Reported measurements

When Y3Fe5O12 (garnet, Ia-3d, 160 atoms per cell, 298 K) is measured, the cell volume is 1897 Å³. Researchers measured BiPt (NiAs type, P63/mmc, 4 atoms per cell, powder, 298 K, X-ray diffraction) and found that its cell volume is 88.52 Å³. Researchers measured MgSe (rock salt, Fm-3m, Z = 4, 300 K, X-ray diffraction) and found that its cell volume is 162.8 Å³. Researchers measured CsNpF6 (rhombohedral, R-3, hexagonal axes, 24 atoms per cell) and found that its cell volume is 466.8 Å³. When Dy2TeO2 (I4/mmm, 10 atoms per cell, powder X-ray diffraction) is measured, the cell volume is 190.5 Å³. Researchers measured NH4H2AsO4 (tetragonal, paraelectric, I-42d, Z = 4, 293 K) and found that its cell volume is 457.4 Å³. When CeNiSn (Pnma, Z = 4) is measured, the cell volume is 264.2 Å³. Researchers measured U2O5 (Pnma, 112 atoms per cell, diffraction) and found that its cell volume is 1797 Å³. When MnZrF6 (cubic, ordered ReO3 type, Fm-3m, Z = 4, X-ray powder diffraction) is measured, the cell volume is 545.3 Å³. Researchers measured BaSn3 (hexagonal Ni3Sn type, P63/mmc, Z = 2, 300 K, X-ray diffraction) and found that its cell volume is 250.6 Å³. When Ca3P2O8 (R-3m, hexagonal axes, Z = 3, diffraction) is measured, the cell volume is 445.5 Å³. Researchers measured NaFeAs (tetragonal, P4/nmm, 6 atoms per cell, above structural transition at 52 K) and found that its cell volume is 108.9 Å³. When FeTiO3 (ilmenite, R-3, hexagonal axes, 30 atoms per cell) is measured, the cell volume is 315.8 Å³. When Ni2P (P-62m, Z = 3, powder X-ray diffraction) is measured, the cell volume is 102.3 Å³. Researchers measured Li3Sb (DO18, P63/mmc, Z = 2) and found that its cell volume is 160 Å³. Researchers measured V5O9 (P-1, 28 atoms per cell, diffraction) and found that its cell volume is 280 Å³. When Pt3In2 (hexagonal Pt3Tl2 type, P63/mmc, Z = 4, 300 K, x-ray powder diffraction) is measured, the cell volume is 368.7 Å³. When LiTbP4O12 (C2/c, 72 atoms per cell, 293 K, diffraction) is measured, the cell volume is 896.7 Å³. When MnO2 (hollandite-type tetragonal, I4/m, Z = 8) is measured, the cell volume is 272.9 Å³. Researchers measured AlCrCo2 (Fm-3m, Z = 4) and found that its cell volume is 187.8 Å³. Researchers measured MnSi (B20, P213, 8 atoms per cell, 298 K) and found that its cell volume is 94.88 Å³. When K4SrU3O12 (Im-3m, Z = 2, diffraction) is measured, the cell volume is 649.2 Å³. When KF (rock salt, Fm-3m, 8 atoms per cell) is measured, the cell volume is 153.2 Å³. When CuY3SiSe7 (hexagonal, P63, Z = 2) is measured, the cell volume is 543.7 Å³. Researchers measured Fe4N (γ' (cubic), Pm-3m, 5 atoms per cell) and found that its cell volume is 54.87 Å³. When Ba3Zr2S7 (I4/mmm, Z = 2, 295 K, diffraction) is measured, the cell volume is 637.1 Å³. Researchers measured Ni3P (I-4, 32 atoms per cell) and found that its cell volume is 351.6 Å³. When C11H6S (P1, Z = 4, 93 K, diffraction) is measured, the cell volume is 754 Å³. When La (bcc, Im-3m, 2 atoms per cell, 1160 K) is measured, the cell volume is 77.09 Å³. Researchers measured CaBi2C2O8 (Immm, Z = 2, diffraction) and found that its cell volume is 309.4 Å³. Researchers measured CoBiPO5 (P21/c, 32 atoms per cell, 293 K, diffraction) and found that its cell volume is 406.8 Å³. Researchers measured BaSiO3 (P212121, Z = 4, powder XRD) and found that its cell volume is 320.8 Å³.